Computed values

N12 predicts that Ba$_2$F$_6$Zn (P$\bar{3}$m1) (+1.5% uniaxial strain along [0001]) has a mean electronic dielectric constant ε$_∞$ of 2.549, a static refractive index n(0) averaged over directions of 1.597 and a birefringence (n$_e$ − n$_o$) of -0.003. PBEsol predicts that Cs2SrF4 (I4/mmm) has a mean electronic dielectric constant ε$_∞$ of 2.286, a static refractive index n(0) averaged over directions of 1.512, a birefringence (n$_e$ − n$_o$) of 0.019 and a wavenumber of the lowest-lying optical phonon at the Brillouin zone centre (negative if imaginary) of -34.34 cm^-1. EV93 predicts that F$_3$O$_4$SbSn$_3$ (R3) has a mean electronic dielectric constant ε$_∞$ of 4.102, a static refractive index n(0) averaged over directions of 2.025 and a birefringence (n$_e$ − n$_o$) of 0.175. PBEsol predicts that N$_5$Nb$_3$ (Cmcm) (remark: doubtful) has a mean electronic dielectric constant ε$_∞$ of 13.42 and a static refractive index n(0) averaged over directions of 3.664. r²SCAN gives Si3P4 (P31c) (remark: doubtful) a mean electronic dielectric constant ε$_∞$ of 11.39 and a static refractive index n(0) averaged over directions of 3.375. EV93 predicts that BaGeLi$_2$S$_2$Se$_2$ (Fmm2) has a mean electronic dielectric constant ε$_∞$ of 4.796 and a static refractive index n(0) averaged over directions of 2.190. Experiment gives O4SnZn2 (Fd-3m) an electronic permittivity of 4.13 (film, optical reflectance) and a refractive index of 2. r²SCAN+D3(BJ) gives O$_4$SnZn$_2$ (Imma) (remark: doubtful) a mean electronic dielectric constant ε$_∞$ of 4.798 and a static refractive index n(0) averaged over directions of 2.191. Measurements on F3Sb (Ama2) find a refractive index of 1.574 (at 589 nm, least principal value). EV93 gives F$_3$Sb (Cmcm) a mean electronic dielectric constant ε$_∞$ of 3.093 and a static refractive index n(0) averaged over directions of 1.759. PBEsol gives Li6SbAs (P-3m1) (2 + 2 superlattice) a mean electronic dielectric constant ε$_∞$ of 8.039 and a static refractive index n(0) averaged over directions of 2.835. PBEsol gives O$_3$Ra$_2$Rb$_2$ (C2/m) (remark: doubtful) a mean electronic dielectric constant ε$_∞$ of 4.211 and a static refractive index n(0) averaged over directions of 2.052. HLE16 predicts that CdGa2SiO6 (R3) has a mean electronic dielectric constant ε$_∞$ of 3.586, a static refractive index n(0) averaged over directions of 1.894 and a birefringence (n$_e$ − n$_o$) of -0.018. When Al2O3 (R-3c) is measured, the electronic permittivity is 3.1 (single crystal, 300 K). When Al2O3 (sapphire, R-3c) is measured, the refractive index is 1.768 (single crystal, at 589.29 nm, 298 K). r²SCAN+D3(BJ)-ATM predicts that Al$_2$O$_3$ (Pnma) has a mean electronic dielectric constant ε$_∞$ of 2.784 and a static refractive index n(0) averaged over directions of 1.669.